First-principles data

RbCr2RuO8 [C2/m] was studied in r²SCAN, where its formation energy per atom equals -1.8 eV/atom. LiBePO4 [R3] was studied in r2SCAN0, where its calculated band-gap energy equals 9.5 eV. ReAlSi [Ibam] was studied in r2SCAN+rVV10, where its formation energy per atom equals -0.5 eV/atom. Within GGA-PBEsol, NaCl-type RbBr (remark: without LO-TO splitting) is found to have a highest optical phonon frequency at Γ of 85 cm^-1. As measured, RbBr (Fm-3m) has a highest zone-centre phonon of 88 cm⁻¹ (film, far-infrared transmission). CoZnGa2 [P42nm] was studied in GGA-PBE, where its density equals 6.88 g/cm3, its energy relative to competing phases equals 26 meV per atom, its cohesive energy per atom equals 3.05 eV/atom and its total density of states (TDOS) at EF equals 0.11 per eV per atom. beta-Ga2Se3 [Cc] was studied in HSE, where its calculated band-gap energy equals 2.1 eV. As measured, it has a band gap of 2.04 eV (β, 77 K, indirect, electroabsorption). Within HSE, ordered NI0.5Br0.5O3 [C2] is found to have a calculated direct gap Eg^dir of 3.64 eV. Within RPBE, the Pt6Tl4B (0001) surface [R-3m] is found to have a ΔE_C (RPBE) of 3.65 eV, an E_ads of CH3 (RPBE) of 1.52 eV and a RPBE ΔΔE_ads (C − CH3) of 2.13 eV. Te3O5F2 [P21] was studied in r2SCAN+rVV10, where its formation energy per atom equals -1.4 eV/atom. YBO3 [R-3c] was studied in r²SCAN, where its formation energy per atom equals -3.3 eV/atom. Within PET-OMAD-S+D3(BJ) (machine-learned potential), ordered Mg0.5Cd0.5Te [P-4m2] is found to have a mean phonon thermal conductivity κph at a temperature of 300 K of 3.849 W m-1 K-1, a 300 K lattice thermal conductivity (LTC) transverse to the c axis of 3.942 W m-1 K-1, a κL along the c axis at 300 K of 3.663 W m-1 K-1 and a direction-averaged lattice contribution to the thermal conductivity at 300 K with every element isotopically pure of 3.912 W m-1 K-1. Within r2SCAN+rVV10, CoFeMoO6 [P-421m] is found to have a site magnetic moment (max.) of 3.77 μ_B, a volume magnetization μ0M of 0.00 T and an energy of the lowest non-ferromagnetic order relative to the ferromagnetic state of -126 meV per magnetic atom. Within r²SCAN, HfTaC [P3m1] is found to have a DOS near EF (about ±0.2 eV) of 0.842 states/eV per atom, a mean Fermi speed of 3.267 10⁵ m/s, a ħω_p (directional average) of 4.590 eV, a bare in-plane plasma frequency ωp,ab of 4.527 eV, a free-carrier plasma energy in the c direction of 4.715 eV and a direction-averaged ρλ of 8.948 10⁻¹⁶ Ω m². CuAlSn2P4 [I-42m] was studied in HSE, where its calculated direct gap Eg^dir equals 1.28 eV, its density equals 4.25 g/cm3 and its energy relative to competing phases equals 1 meV per atom. Sr4Fe2Te4I5 [I4/m] was studied in r2SCAN+rVV10, where its density equals 5.06 g/cm3, its energy relative to competing phases equals 75 meV per atom and its cohesive energy per atom equals 3.66 eV/atom. Within GGA-PBEsol, the ordered In0.75Al0.25P (11-20) surface [P3m1] (6.1 Å slab) is found to have an avg. NN distance rNN of 2.453 Å, a slab thickness between the outermost nuclei of 4.606 Å and a minimum distance between any two atoms of 2.312 Å. Within r2SCAN+rVV10, AgGaTeSe [Pna21] is found to have an electron effective mass for density of states calculations of 0.10 m0, an electron effective mass in the lightest direction of 0.09 m0, a maximum directional electron effective mass of 0.12 m0, an energy separation to the next conduction band at the CBM of 0.77 eV, a hole density-of-states effective mass of 0.63 m0 and a minimum eigenvalue of the hole effective-mass tensor of 0.21 m0. La2Ni12P5 [P21/m] was studied in r²SCAN, where its magnetization M equals 0.0 μB/atom. Within r²SCAN, quartz-type BPO4 [P3121] is found to have a strongest IR line intensity at 770–1250 cm⁻¹ normalized to the sum over the entire spectrum of 27 %, a maximum IR mode intensity (770–1250 cm⁻¹) of 1743 km/mol per formula unit and a total IR intensity per unit volume between 770 and 1250 cm⁻¹ of 89.40 km/mol per Å³. Within PBEsol+DMFT at 600 K with U = 6.1 eV, TiFeNi2 [P4/mmm] (u: 6.1, kelvin: 600) is found to have a magnetic-ion character at the poorer band edge in DMFT, set to 0 if gapless or if a wide band determines the gap of 0.0 %. MgCdGeSe4 [Imma] was studied in r²SCAN, where its formation energy per atom equals -0.6 eV/atom. Ag4O3 [C2/m] was studied in r²SCAN, where its density equals 7.07 g/cm3, its energy relative to competing phases equals 18 meV per atom, its cohesive energy per atom equals 2.99 eV/atom and its total density of states (TDOS) at EF equals 0.28 per eV per atom. ordered Sn0.5Ge0.5 [P-3m1] was studied in GGA-PBEsol, where its bulk modulus K equals 49 GPa. NaAg2 [Fd-3m] was studied in MACE-MPA-0 (machine-learned potential), where its cell volume per atom equals 22 Å^3/atom. When NaAg2 (Fd-3m) is measured, the volume is 20.72 Å³/atom (diffraction).